Calculated properties

With r²SCAN+rVV10, we obtain for Rb2KInBr6 (P21/c) a cell volume per atom of 35 Å³/atom.
Calculations on ZrInGa2 (P4/mmm) with r²SCAN yield a cell volume per atom of 19 Å³/atom.
Calculations on Cd2SnGeP4 (I-4) with r²SCAN yield a cell volume per atom of 24 Å³/atom.
Calculations on WNb3S7Te (Pm) (at 4.5 gigapascals) with r²SCAN+rVV10 yield a cell volume per atom of 19 Å³/atom.
With HSE, we obtain for Hf2SnN (R3m) a cell volume per atom of 17 Å³/atom.
Experiment gives unstrained Cu6Fe2SnS8 (P-4m2) a volume of 18.22 Å³/atom (diffraction). With r²SCAN, we obtain for Cu6Fe2SnS8 (P-4m2) (biaxially strained by +1.5% in the (001) plane) (remark: not the ground state) a cell volume per atom of 18 Å³/atom.
Calculations on TaPt6Sn (P4/mmm) (-1.5% biaxial strain in the (001) plane) with GGA-PBEsol yield a cell volume per atom of 16 Å³/atom.
Calculations on Co2UN2 (I41/amd) with r²SCAN yield a cell volume per atom of 12 Å³/atom.
Calculations on Mg4LaGe3 (P4/mmm) with MS1 yield a cell volume per atom of 22 Å³/atom.
Calculations on Pd5Cu3 (C2/m) with GGA-PBEsol yield a cell volume per atom of 14 Å³/atom.
Measurements on unstrained Al2O3 (C2/m) find a volume of 9.37 Å³/atom (diffraction). With rigid-ion Morse (force field), we obtain for θ-Al2O3 (C2/m) (uniaxial [010] strain of -1%) a cell volume per atom of 9 Å³/atom.
Calculations on MgY2Ag (P4/mmm) with vdW-DF3-opt1 yield a cell volume per atom of 24 Å³/atom.